According to the RPA on the bulk modulus (on r²SCAN's orbitals), Ti₃GaC (Cmcm) has a bulk modulus K calculated within the RPA of 150 GPa.
According to the RPA on the bulk modulus (on r²SCAN's orbitals), rock-salt hafnium monocarbide has a bulk modulus K calculated within the RPA of 244 GPa. When it is measured, the bulk modulus is 242 GPa (room-temperature experiment of Brown et al. 1966).